Computed values

In experiments on Rb3Bi2Br9 (orthorhombic, Pnma), the band gap is 2.62 eV.
Q: What does HSE06 give for Rb₃Bi₂Br₉ (space group R3, #146)?
A: The computed least direct gap is 4.34 eV.

Q: What does PBE give for Al₃As₂Sb (space group I4̄m2, #119) (under biaxial strain of -2% in the (001) plane)?
A: The volume is 25 Å³ per atom.

Q: What does r2SCAN give for NaMnSe₂ (space group C2/m, #12)?
A: The density is 4.53 g/cm³, the energy above competing phases is -14 meV/atom and the cohesive energy is 3.35 eV/atom.

Q: What does r²SCAN+rVV10 give for mercuric bromoiodide (space group C2/m, #12)?
A: The volume is 36 Å³ per atom.

Measurements on Ga0.5In0.5N (alloy, wurtzite, P63mc) find a band gap of 1.75 eV (film, 295 K, optical absorption).
Q: What does PBE+D3(BJ) give for ordered Ga₀.₅In₀.₅N (space group P3m1, #156)?
A: The computed band gap is 0.3 eV.

Task: estimate the r2SCAN result for BaMgHg (space group P4/nmm).
Answer: volume 33 Å³ per atom

Task: estimate the vdW-DF-cx result for CuIr (space group P4/mmm).
Answer: volume 13 Å³ per atom

Task: estimate the PBEsol result for InAl2BN4 (space group P-42m) (+2% uniaxial strain along [001]).
Answer: bulk modulus 204 GPa